DFT results

Within r²SCAN, Ga$_3$RhSc$_4$ [P4/mmm, No. 123] is found to have a width of hyperbolic range of 0.00 eV and a mean interband ε2 from 800 to 2500 nm of 30.
AgInS$_2$Se$_2$Sn [Imma, No. 74] was studied in r2SCAN+rVV10, where its energy of formation equals -0.53 eV per atom.
Within r²SCAN, AlInScY [P4mm, No. 99] is found to have an electrons per atom (filled shells, In 5p) of 2.3, a band centre from the Fermi level (filled shells, In 5p) of -2.58 eV, an electrons per atom (filled shells, Al 3p) of 2.3 and a band centre from the Fermi level (filled shells, Al 3p) of -2.49 eV.
Experiment gives CdSe (P63mc) a volume of 28.05 Å³/atom (diffraction). Within optB88-vdW, CdSe [R3m] is found to have a volume of 29.6 Å³ per atom.